Computed values

Q: What does r2SCAN+D4 give for Cs3RbCu2P2 (Pm) (-1.2% biaxial strain in the (100) plane)?
A: The calculated smallest valence-to-conduction band gap at the same k-point is 1.175 eV.

Q: What does HSE06 give for Bi₂Ca₄O (I4/mmm) ([001]–[100] shear strain: +2.4%)?
A: The calculated smallest valence-to-conduction band gap at the same k-point is 1.810 eV, the mh* (harmonic average over directions) is 0.217 m₀, the ΔE vs. the undeformed cell is 1.308 meV atom⁻¹ and the τ is 0.653 GPa.

Task: estimate the HSE12 result for Sr₄GeS₅ (I4) (at 2 GPa).
Answer: calculated smallest valence-to-conduction band gap at the same k-point 3.729 eV

Task: estimate the evGW@r2SCAN result for Sr₆S₅Te (C2/m) (in the Ba₆S₅Te lattice).
Answer: calculated smallest valence-to-conduction band gap at the same k-point 4.333 eV

Task: estimate the HSE06 result for ordered CaZr₀.₇₅Ti₀.₂₅O₃ (P4/mmm) (at 2 GPa).
Answer: calculated smallest valence-to-conduction band gap at the same k-point 3.599 eV

Q: What does GLLB-SC give for K₃Rb₃TeS₂Se₃ (R3) (+1.5% uniaxial deformation along [11̄00])?
A: The calculated smallest valence-to-conduction band gap at the same k-point is 2.490 eV.

Task: estimate the GW (G0W0@r2SCAN) result for fluorite-type MgF₂ (Fm3̄m).
Answer: calculated smallest valence-to-conduction band gap at the same k-point 11.62 eV
In the lab, MgF2 (P42/mnm) shows a band gap of 12.4 eV (reflectance).

Q: What does GW (G0W0@LDA) give for rock-salt SrO?
A: The calculated smallest valence-to-conduction band gap at the same k-point is 5.472 eV.
Experimentally, it has a smallest direct gap of 5.79 eV (NaCl structure, 2 K, at X).

Task: estimate the HSE06 result for the ordered PbS₀.₆Se₀.₂Te₀.₂(100) surface (Imm2) (film thickness 4.3 Å).
Answer: calculated smallest valence-to-conduction band gap at the same k-point 1.614 eV

Task: estimate the HSE06+D3(BJ) result for ScCuP2Se6 (P-31c) (on the lattice of ScAgP2Se6).
Answer: calculated smallest valence-to-conduction band gap at the same k-point 1.930 eV

Q: What does HISS+SOC give for the SnZnAsSb(010) surface (Cc) (film thickness 12.9 Å)?
A: The calculated smallest valence-to-conduction band gap at the same k-point is 1.252 eV.

Task: estimate the HSE06 result for Zn2SnSiAs4 (I-4).
Answer: calculated smallest valence-to-conduction band gap at the same k-point 1.374 eV

Q: What does B1WC give for RuHfI₆ (P3̄1m)?
A: The calculated smallest valence-to-conduction band gap at the same k-point is 2.397 eV.

Task: estimate the evGW0@PBEsol result for SnCsP (R3m).
Answer: calculated smallest valence-to-conduction band gap at the same k-point 0.861 eV

Q: What does HISS give for the MgC₂(110) surface (P4₂/mnm) (film thickness 8.3 Å)?
A: The calculated smallest valence-to-conduction band gap at the same k-point is 4.618 eV.

Task: estimate the optB88-vdW result for C₆H₁₈AlCl₃N₂ (Pnma).
Answer: calculated smallest valence-to-conduction band gap at the same k-point 6.383 eV